Computed values

compound; space group; method; remark; result; measured
cubic perovskite thallium manganese chloride; Pm-3m, cubic; HSE06; -; "maximum atomic magnetic moment μ_max 4.47 μ_B; magnetisation μ_0M 0.00 T; min(E_non-FM) − E_FM -44 meV per magnetic atom"; TlMnCl3 (phase not stated): ordered moment = 4.7 μB (for Mn, 4.2 K, neutron diffraction)
KLaNbMoO₆; C2/m, monoclinic; r2SCAN; -; "maximum atomic magnetic moment μ_max 1.39 μ_B; magnetisation μ_0M 0.00 T; min(E_non-FM) − E_FM -119 meV per magnetic atom"; -
FeCo₃Ga; R3m, rhombohedral; r2SCAN; -; "maximum atomic magnetic moment μ_max 2.94 μ_B; magnetisation μ_0M 1.60 T; Fermi-level spin polarization magnitude 49 %; min(E_non-FM) − E_FM 136 meV per magnetic atom"; -
Ni(CN)Cl; Cmce, orthorhombic; r2SCAN; -; "maximum atomic magnetic moment μ_max 1.49 μ_B; magnetisation μ_0M 0.00 T; min(E_non-FM) − E_FM -133 meV per magnetic atom"; -
full-Heusler Ni₂MnSb; -; PBEsol; the magnetic order is undecided; "maximum atomic magnetic moment μ_max 3.43 μ_B; magnetisation μ_0M 0.85 T; Fermi-level spin polarization magnitude 8 %; min(E_non-FM) − E_FM 3 meV per magnetic atom"; saturation moment per atom = 0.825 μB
Mn₂Pt₅Zn; P4mm, tetragonal; r2SCAN; -; "maximum atomic magnetic moment μ_max 4.01 μ_B; magnetisation μ_0M 0.00 T; Fermi-level spin polarization magnitude 0.0 %; min(E_non-FM) − E_FM -202.6 meV per magnetic atom"; -
Ba₈Co₆Nb₂O₂₃; P-3m1, trigonal; r2SCAN+U; the magnetic order is undecided; "maximum atomic magnetic moment μ_max 2.88 μ_B; magnetisation μ_0M 0.22 T; min(E_non-FM) − E_FM 0.0 meV per magnetic atom"; -
ScMgGe; P4/nmm, tetragonal; r2SCAN; -; "maximum atomic magnetic moment μ_max 0.33 μ_B; magnetisation μ_0M 0.16 T; Fermi-level spin polarization magnitude 8 %; min(E_non-FM) − E_FM 9 meV per magnetic atom"; -
Co₅Pt₄H; I-4m2, tetragonal; r2SCAN; -; "maximum atomic magnetic moment μ_max 2.19 μ_B; magnetisation μ_0M 1.08 T; Fermi-level spin polarization magnitude 57 %; min(E_non-FM) − E_FM 15 meV per magnetic atom"; -
Pr₂Tc₃O₉; P-3c1, trigonal; r2SCAN; 4f moments left out; "maximum atomic magnetic moment μ_max 1.58 μ_B; magnetisation μ_0M 0.00 T; min(E_non-FM) − E_FM -308.5 meV per magnetic atom"; -
NiTcO3; R32; r2SCAN+rVV10; -; "maximum atomic magnetic moment μ_max 1.59 μ_B; magnetisation μ_0M 0.00 T; min(E_non-FM) − E_FM -175 meV per magnetic atom"; -
K₃Mo₂O₂Cl₈; Fmmm, orthorhombic; r2SCAN+U+rVV10; the magnetic order is undecided; "maximum atomic magnetic moment μ_max 0.85 μ_B; magnetisation μ_0M 0.00 T; Fermi-level spin polarization magnitude 0.0 %; min(E_non-FM) − E_FM -4 meV per magnetic atom"; -
TlV₂NSe₂; P4/mmm, tetragonal; r2SCAN; -; "maximum atomic magnetic moment μ_max 1.26 μ_B; magnetisation μ_0M 0.00 T; Fermi-level spin polarization magnitude 0.0 %; min(E_non-FM) − E_FM -33 meV per magnetic atom"; -
VMnB; Cmcm; r2SCAN; -; "maximum atomic magnetic moment μ_max 3.10 μ_B; magnetisation μ_0M 0.00 T; Fermi-level spin polarization magnitude 0.0 %; min(E_non-FM) − E_FM -76 meV per magnetic atom"; -
Mn2O3; C2/m; r2SCAN+U+rVV10; -; "maximum atomic magnetic moment μ_max 3.22 μ_B; magnetisation μ_0M 0.00 T; min(E_non-FM) − E_FM -14 meV per magnetic atom"; Mn2O3 (Pbca): ordered moment = 4.2 μB (for Mn, 2 K, neutron powder diffraction)
Co₅Ru₁₃H₂; P3m1, trigonal; PBEsol; the magnetic order is undecided; "maximum atomic magnetic moment μ_max 1.83 μ_B; magnetisation μ_0M 0.36 T; Fermi-level spin polarization magnitude 20 %; min(E_non-FM) − E_FM 0.0 meV per magnetic atom"; -
Li6BaZn2; P-3m1; r2SCAN; -; "maximum atomic magnetic moment μ_max 0.10 μ_B; Fermi-level spin polarization magnitude 1 %; min(E_non-FM) − E_FM 36 meV per magnetic atom"; -
CsCrF₆; R-3, rhombohedral; r2SCAN+U; the magnetic order is undecided; "maximum atomic magnetic moment μ_max 0.87 μ_B; magnetisation μ_0M 0.09 T; min(E_non-FM) − E_FM 0.0 meV per magnetic atom"; -
full-Heusler Co₂CrAl; -; PBE; -; "maximum atomic magnetic moment μ_max 1.45 μ_B; magnetisation μ_0M 0.75 T; Fermi-level spin polarization magnitude 100 %; min(E_non-FM) − E_FM 69 meV per magnetic atom"; saturation moment per atom = 0.388 μB
Cu₂MnGa; P4/nmm, tetragonal; r2SCAN+rVV10; -; "maximum atomic magnetic moment μ_max 3.75 μ_B; magnetisation μ_0M 0.00 T; Fermi-level spin polarization magnitude 0.0 %; min(E_non-FM) − E_FM -10 meV per magnetic atom"; -
Co₁₁VO₁₆; R-3m, rhombohedral; r2SCAN+U; -; "maximum atomic magnetic moment μ_max 2.46 μ_B; magnetisation μ_0M 0.00 T; min(E_non-FM) − E_FM -23 meV per magnetic atom"; -
Rb3Mn2Pd2F12; Cm; r2SCAN+U; -; "maximum atomic magnetic moment μ_max 4.10 μ_B; magnetisation μ_0M 0.36 T; min(E_non-FM) − E_FM -32 meV per magnetic atom"; -
CaFeSi; P4/nmm; r2SCAN; -; "maximum atomic magnetic moment μ_max 2.55 μ_B; magnetisation μ_0M 0.00 T; Fermi-level spin polarization magnitude 0.0 %"; -
Cu₂NiO₄; Imma, orthorhombic; r2SCAN; -; "maximum atomic magnetic moment μ_max 0.93 μ_B; magnetisation μ_0M 0.34 T; Fermi-level spin polarization magnitude 100 %"; -